With r²SCAN+rVV10, we obtain for Sr3SnN (Pm-3m) an isochoric heat capacity C_V at T = 50 K of 55.5 J/(mol K), an isochoric heat capacity C_V at T = 100 K of 90.5 J/(mol K), an isochoric heat capacity C_V at T = 200 K of 112.5 J/(mol K), an isochoric heat capacity C_V at T = 298 K of 118.5 J/(mol K), an isochoric heat capacity C_V at T = 600 K of 123.0 J/(mol K) and an isochoric heat capacity C_V at T = 1000 K of 124.0 J/(mol K).

Calculations on rhombohedral Mn2Cu4InSn (R-3m) with r2SCAN meta-GGA yield an energy above the hull (EAH) of 43 meV per atom, a cohesive energy of the solid of 3.49 eV/atom, a Fermi-level density of states of 0.25 per eV per atom, an unrenormalized Sommerfeld coefficient γ_0 of 4.80 mJ/(mol K²), a theoretical density of 8.40 g/cc and a formation energy per atom including spin-orbit coupling of -0.033 eV/atom.

With r2SCAN meta-GGA, we obtain for Eu2H3Br (P-3m1) a 50 K vibrational entropy of 26.4 J/(mol K), a 100 K vibrational entropy of 65.4 J/(mol K), a 200 K vibrational entropy of 115.8 J/(mol K), a 298 K vibrational entropy of 151.2 J/(mol K), a 600 K vibrational entropy of 230.4 J/(mol K) and a 1000 K vibrational entropy of 299.4 J/(mol K).

Calculations on cubic rubidium hexachlorostannate (Rb2SnCl6) (Fm-3m) with r²SCAN+rVV10 yield an isochoric heat capacity C_V at T = 50 K of 99.9 J/(mol K), an isochoric heat capacity C_V at T = 100 K of 158.4 J/(mol K), an isochoric heat capacity C_V at T = 200 K of 200.7 J/(mol K), an isochoric heat capacity C_V at T = 298 K of 213.3 J/(mol K), an isochoric heat capacity C_V at T = 600 K of 221.4 J/(mol K) and an isochoric heat capacity C_V at T = 1000 K of 223.2 J/(mol K).

Calculations on cubic Ga4SnBi (F-43m) with r2SCAN meta-GGA yield an energy above the hull (EAH) of 250 meV per atom, a cohesive energy of the solid of 2.58 eV/atom, a Fermi-level density of states of 0.45 per eV per atom, an unrenormalized Sommerfeld coefficient γ_0 of 6.30 mJ/(mol K²), a theoretical density of 7.63 g/cc and a formation energy per atom including spin-orbit coupling of 0.246 eV/atom.

With r2SCAN meta-GGA, we obtain for Ni2TiAl (Fm-3m) a heat capacity C_p at 300 K of 94.8 J/(mol K), a mass-specific heat capacity at 300 K of 0.494 J/(g K) and an electronic heat capacity of 2.4 J/(mol K).

Calculations on tetragonal RuPb2 (I4/mcm) (external pressure of 6 GPa) with PBEsol+DMFT yield an electronic heat capacity coefficient of 6.495 mJ/(mol K²).

With PBEsol+DMFT, we obtain for trigonal NiPtBi2 (P-3m1) an electronic heat capacity coefficient of 6.212 mJ/(mol K²).

With DFT (PBEsol), we obtain for gamma-cuprous bromide (CuBr) (F-43m) an average linear CTE at 300 K of 10.19 ppm/°C, a Gruneisen gamma at 300 K of 0.918, a C_p at 300 K of 48.74 J/(mol K) and a S at 298.15 K of 88.28 J/(mol K). When it is measured, the linear thermal expansion coefficient is 19 10⁻⁶/K (zincblende, 298 K), the heat capacity is 55 J/(mol K) and the standard entropy is 96.1 J/(mol K) (298.15 K, evaluated compilation).

Calculations on monoclinic Sc2Pt2Ga3Sn (Cm) with r2SCAN meta-GGA yield an energy above the hull (EAH) of 39 meV per atom, a cohesive energy of the solid of 4.78 eV/atom, a Fermi-level density of states of 0.25 per eV per atom, an unrenormalized Sommerfeld coefficient γ_0 of 4.72 mJ/(mol K²), a theoretical density of 9.43 g/cc and a formation energy per atom including spin-orbit coupling of -0.875 eV/atom.

With PBEsol+DMFT, we obtain for MgNdNi2P2 (P-3m1) an electronic heat capacity coefficient of 8.286 mJ/(mol K²).

With r²SCAN+U, we obtain for Ce7IrBr12 (R-3) an energy above the hull (EAH) of 6 meV per atom, a Fermi-level density of states of 0.51 per eV per atom, an unrenormalized Sommerfeld coefficient γ_0 of 24.2 mJ/(mol K²) and a theoretical density of 4.75 g/cc.